The element No has a first ionization energy of 6.63 eV.

What is the first ionization energy of Lr? It is 4.96 eV.